Computed values

La3Co2C3 [P-62m]; r2SCAN; density: 7.07 g/cc; energy relative to the most stable decomposition products: 199 meV atom⁻¹; E_coh: 5.56 eV per atom; density of states at the Fermi energy: 0.53 per eV per atom
Zr6ON2 [Pnnm]; r2SCAN; unscreened plasma energy of the conduction electrons: 2.28 eV; unscreened plasma energy (minimum over polarisation directions): 1.86 eV; α_s (opaque sample): 49 %; daylight transmittance of a 10 nm film: 31 %; avg. Im ε_inter for λ from 800 to 2500 nm: 28
SrAu2GaAl [P4/nmm]; r2SCAN (remark: metallic, and in good metals electrons carry most of the heat); Pugh ratio (K/G): 3.26; longitudinal speed of sound: 3.50 km/s; v_t: 1.63 km/s; Debye-averaged speed of sound: 1.84 km/s; θ_D: 198 K; amorphous limit of the lattice thermal conductivity: 0.49 W/mK
wurtzite BeO; GW (G₀W₀@r²SCAN); calculated energy band gap: 11.18 eV; vs lab value: band gap = 10.6 eV
NbMnGa2 [P4/mmm]; r2SCAN; B_0: 132 GPa
TiRu7O16 [Immm], T = 300 K; r2SCAN; cubic anharmonic force as a percentage of the harmonic force at classical thermal displacements: 15; four-phonon percentage of the total scattering rate of heat-carrying phonons: 8
ordered Mg0.5Zn0.5S0.5Se0.5 (10-10) [P63mc], slab thickness = 6.9 Å; HLE16; E_vac − E_CBM: 4.22 eV
LaPu2O6 [Cm]; r²SCAN+U; shortest Pu–O bond length: 2.11 angstrom; shortest La–O bond length: 2.41 angstrom
TlGeClF2 [P21/m]; r²SCAN+rVV10 shifted to the HSE06 gap; static refractive index n(0): 1.93; electronic contribution to the dielectric constant: 3.71; n at 589 nm: 1.99; birefringence in the long-wavelength limit: 0.203; double refraction for 589 nm light: 0.244; Abbe coefficient: 21
Zn3P2S8 [P-4n2]; r2SCAN; effective e_33 along the optimum direction: 0.00 C m⁻²; maximum longitudinal piezoelectric strain coefficient: 0.0 pC/N; largest shear piezoelectric modulus d: 0.1 pC/N; absolute value of the hydrostatic piezoelectric modulus d_h: 0.0 pC/N; largest longitudinal open-circuit electric field per unit uniaxial stress: 0.5 mV m/N; maximum piezoelectric coupling k² for the thickness mode: 0.0 %
AgCu2GeTe4 (110) [I-42m]; r²SCAN+rVV10; surface energy per unit area: 0.53 J/m²
ordered Cs0.5K0.5HCl2 [I422]; OFR2; average electron effective mass: 0.45 m0
Ag2CuPO4 [P1]; DD-RSH-CAM with spin-orbit coupling; calculated energy band gap: 2.47 eV
Ti3TaN4 [Pm-3m]; r2SCAN; average net Bader charge per Ti atom: 1.78 e; average net Bader charge per Ta atom: 2.17 e; average net Bader charge per N atom: -1.88 e
AgPdAu6 [I4/mmm]; PET-MAD-S 1.6 (machine-learned potential); B_0: 116 GPa
Sr2(CN2)Cl2 [C2/m], Li on Sr's site; r²SCAN with HSE06 band edges (remark: further charges may be stable); free-to-bound emission linewidth at 300 K (electron capture in charge state 0): 0.60 eV
LiSmCu2P2 [P-3m1], conduction electrons; r²SCAN + SOC (remark: The undoped crystal's own electrons and holes change the coefficient by 10 μV/K or more up to 10²⁰ per cm³ at 300 K, up to 10²¹ at 600 K and up to 10²¹ at 900 K, and the second set's often at heavier doping and lower temperature too. Those values hang on the overlap, and on giving electrons and holes the same relaxation time. r2SCAN can close a real gap. In the DFT code and without spin-orbit coupling, HSE06 gives these bands no gap); thermoelectric power at 300 K and a carrier density of 1e+18 cm⁻³: -4 μV K⁻¹; thermoelectric power at 300 K and a carrier density of 1e+19 cm⁻³: -4 μV K⁻¹; thermoelectric power at 300 K and a carrier density of 1e+20 cm⁻³: -5 μV K⁻¹; thermoelectric power at 300 K and a carrier density of 1e+21 cm⁻³: -9 μV K⁻¹
Ba2AgPaS5 [Cmc21]; r²SCAN+rVV10; n(Ag 4d) per atom summed over filled states: 9.8; silver 4d band centre (filled states only, valence band top at zero): -3.40 eV; n(Ba 5p) per atom summed over filled states: 6.0; barium 5p band centre (filled states only, valence band top at zero): -12.38 eV; n(Pa 6d) per atom summed over filled states: 2.8; n(Pa 5f) per atom summed over filled states: 1.7
ZrCo4Ga3 [R-3m]; r2SCAN; heat of formation: -0.27 eV per atom
K2LiVSe4 [Fddd]; r²SCAN+rVV10; electron effective mass m_n* (density of states): 2.2 m0; N_C (300 K): 8e+19 cm^-3; ΔE to next CB: 0.02 eV; hole mass: 1.5 m0; effective hole mass for density of states calculations: 3.2 m0; 300 K effective density of valence-band states N_V: 1.5e+20 cm^-3
Ca2Si5N8 [Cc]; HSE06; calculated energy band gap: 4.69 eV; vs lab value: band gap = 4.96 eV (monoclinic, powder, diffuse reflection spectroscopy)
Li4As2O7 [P-1], electrons; HSE06 + SOC; thermoelectric power at 300 K and a carrier density of 1e+18 cm⁻³: -427 μV K⁻¹; thermoelectric power at 300 K and a carrier density of 1e+19 cm⁻³: -235 μV K⁻¹; thermoelectric power at 300 K and a carrier density of 1e+20 cm⁻³: -81 μV K⁻¹
Bi2SnS5 [Pnma]; r²SCAN+rVV10; density: 5.90 g/cc; energy relative to the most stable decomposition products: 42 meV atom⁻¹; E_coh: 3.43 eV per atom
NaAgSbBr6 [P312]; r²SCAN+rVV10; total spin mag. moment incl. SO coupling: 0.46 μB per formula unit
LaTiPt2Al [I-4m2]; r2SCAN; optical dielectric constant (real part, 633 nm): 1.6; optical dielectric constant (imaginary part, 633 nm): 21
Ir2Ga9 [P21/c]; r2SCAN; mean atoms-in-molecules (AIM) basin volume for Ir: 21.3 Å³; mean atoms-in-molecules (AIM) basin volume for Ga: 15.3 Å³
La2PtSi2 [C2/m], neutral Pt vacancy, cell size N_atoms = 30; r²SCAN+SOC; average DOS within approximately ±0.4 eV of the Fermi level: 0.612 states/eV per atom
DyAsS [Pnma], conduction electrons; r²SCAN + SOC (remark: The undoped crystal's own electrons and holes change the coefficient by 10 μV/K or more up to 10¹⁹ per cm³ at 300 K, up to 10²⁰ at 600 K and up to 10²⁰ at 900 K, and the second set's often at heavier doping and lower temperature too. Those values hang on the gap, and on giving electrons and holes the same relaxation time. r2SCAN usually makes a gap too narrow. In the DFT code and without spin-orbit coupling, HSE06 gives these bands a gap of 0.03 eV); thermoelectric power at 600 K and a carrier density of 1e+18 cm⁻³: -81 μV K⁻¹; thermoelectric power at 600 K and a carrier density of 1e+19 cm⁻³: -126 μV K⁻¹; thermoelectric power at 600 K and a carrier density of 1e+20 cm⁻³: -157 μV K⁻¹; thermoelectric power at 600 K and a carrier density of 1e+21 cm⁻³: -42 μV K⁻¹
Hf2Ta2Pd [I4/mmm]; r2SCAN; optical dielectric constant (real part, 633 nm): -0.04; optical dielectric constant (imaginary part, 633 nm): 22
Ta4RhPt3 [C2/m]; r2SCAN; shear modulus G: 120 GPa; Young's modulus (Y): 312 GPa; Poisson ratio: 0.30; density: 18.3 g/cc; bulk modulus: 265 GPa; universal anisotropic index: 1.6
Sn2Ge3SeTe4 [Imm2]; SOGGA; V/N: 26.5 Å^3/atom
LaPdGa6 [P4/mmm]; r2SCAN; unscreened plasma energy ħω_pl: 4.7 eV; r.m.s. band velocity at the Fermi level: 0.75 ×10⁶ m/s; D(E_F) including both spins: 0.29 per eV per atom; λ: 0.47; transport e-ph coupling strength (λ_tr): 0.45; energy below which phonons contribute 50% of the transport coupling constant λ_tr: 11 meV